First-principles data

r2SCAN0 run on NaYTe4O10 [P42/nbc], on the r2SCAN structure finished: theoretical band gap = 5.54 eV
HSE06 run on Pb2HgS2Se [P-3m1, #164] finished: theoretical band gap = 0.75 eV
r2SCAN+U and HSE06 run on rhombohedral FeF3 [R-3c] finished: highest polar longitudinal frequency = 673 cm-1
r2SCAN run on RbUO3F [P2_1/m, #11] finished: energy of formation = -3.21 eV per atom
r2SCAN run on Y2CTe [P6_3/mmc, #194] finished: plasma frequency = 1.39 eV, rms Fermi velocity = 4.31 ×10⁵ m/s, resistivity times mean free path = 115 ×10⁻¹⁶ Ω m², lowest plasma frequency = 1.02 eV, highest plasma frequency = 1.54 eV, resistivity times mean free path along best axis = 96.1 ×10⁻¹⁶ Ω m²
HSE06 run on L10 CoPt [P4/mmm, #123], -0.5% uniaxial strain parallel to [001] finished: theoretical band gap = 0.00 eV [expt.: unstrained CoPt (phase not stated): band gap = 0 eV (metallic, no gap)]
r2SCAN+rVV10 run on CrO3 (chromium(VI) oxide) [Pmc2_1, #26] finished: distance to the next valence band = 0.05 eV
HSE06 run on Ba(SCN)2 [C2/c], (001) surface, ending in N over C, from the bulk band edges finished: surface electron affinity = 2.28 eV
BLYP run on (11-20) InGa4PSb4 surface [R3m, #160], 4.3-Å-thick slab (remark: doubtful: it includes the strain energy of another functional's geometry) finished: surface energy = 0.18 J/m²
PBEsol run on YHf2Co3 [P4/mmm] (remark: doubtful) finished: net moment = 0.26 μB per atom
LDA run on MgCuZn2O4 [Pmm2, #25] finished: largest spin moment on one atom = 0.557 μB
r2SCAN run on MgHf4Rh5 [P4/mmm, #123] finished: permittivity at 633 nm (ε1) = -2.9, permittivity at 633 nm (ε2) = 11
r2SCAN+rVV10 run on Rb8Sb2Se [Immm, #71] finished: distance to the next valence band = 0.01 eV
r2SCAN run on Ba2CrUS6 [C2/m, #12] finished: band centre from the valence band top (filled shells, U 5f) = -1.00 eV, electrons per atom (filled shells, S 3p) = 4.8, band centre from the valence band top (filled shells, S 3p) = -2.18 eV
r2SCAN+U run on Cu2NiO3 [C2/m] finished: density = 6.65 g/cm³, energy above competing phases = 66 meV/atom
r2SCAN run on Mg2Cu4Al3 [Cmce] finished: unscreened plasma energy of free electrons = 5.76 eV, least unscreened plasma energy over polarisations = 5.02 eV, lowest plasmon = 14.11 eV, plasmonic quality −ε1/ε2 at 633 nm = 0.84, sunlight absorbed by an opaque piece = 26 %, daylight through a 10 nm film = 26 %
TM run on Ba4SSe3 [P4/mmm, #123], at the lattice parameters of Sr4SSe3 finished: theoretical smallest direct gap = 1.579 eV
HSE06 run on CaLi2Zn2 [I4/mmm, #139] finished: energy of formation = -0.07 eV per atom
r2SCAN run on (0 1 0) Ti4Mo surface [P2_1/m, #11], 6.5-Å-thick slab finished: work function = 4.35 eV
r2SCAN run on K2CaV2O7 [P-1, #2] finished: energy above hull = 0.0 meV/atom, cohesive energy = 5.50 eV/atom, density = 2.87 g/cm³
HSE06 run on Cu5Mn2O10 [P-1] finished: theoretical band gap = 2.79 eV
PBEsol run on Y4In3GaSe2 [Pm, #6] finished: volume = 24.0 Å³ per atom
r2SCAN+U run on NiSnO3 [R3c] finished: density = 6.79 g/cm³
r2SCAN+rVV10 run on Ba5GaBr5 [C2/m, #12] finished: colour CIELAB (L*) = 48, colour CIELAB (a*) = 2, colour CIELAB (b*) = 8, colour CIELAB (C*) = 8
r2SCAN run on HfZr2Ni2Pd2As4 [Pm, #6] finished: energy of formation = -0.86 eV per atom
optB88-vdW run on Sr4V2O4(Se2O5)(SeO3)4 [Fdd2, #43] finished: volume = 14.9 Å³ per atom [expt.: volume = 14.90 Å³/atom (296 K, diffraction)]
r2SCAN+rVV10 run on orthorhombic Ni3B(010) on top of rhombohedral YOF(0001) finished: shortest distance across = 1.98 Å, interface dipole = 0.94 eV
r2SCAN run on ZrNb2AlB8 [P6/mmm] finished: permittivity at 633 nm (ε1) = -0.02, permittivity at 633 nm (ε2) = 26
HSE06 run on LiZrPdIn [P4/nmm] finished: theoretical band gap = 0.00 eV
r2SCAN run on VSbO4 (vanadium antimonate) [P2_1/c, #14] (remark: without LO-TO splitting) finished: top optical phonon = 763 cm⁻¹
r2SCAN run on Y2PdAu [P4/mmm, #123] finished: permittivity at 633 nm (ε1) = -3.1, permittivity at 633 nm (ε2) = 6.5
r2SCAN run on VRu2Rh8 [C2/m, #12] finished: field gradient Vzz (V) = -0.36 ×10²¹ V/m², field gradient's asymmetry (V) = 0.62, quadrupole coupling size (V) = 0.447 MHz, highest NQR line (V) = 0.092 MHz, field gradient Vzz (Ru) = 1.56 ×10²¹ V/m², field gradient's asymmetry (Ru) = 0.49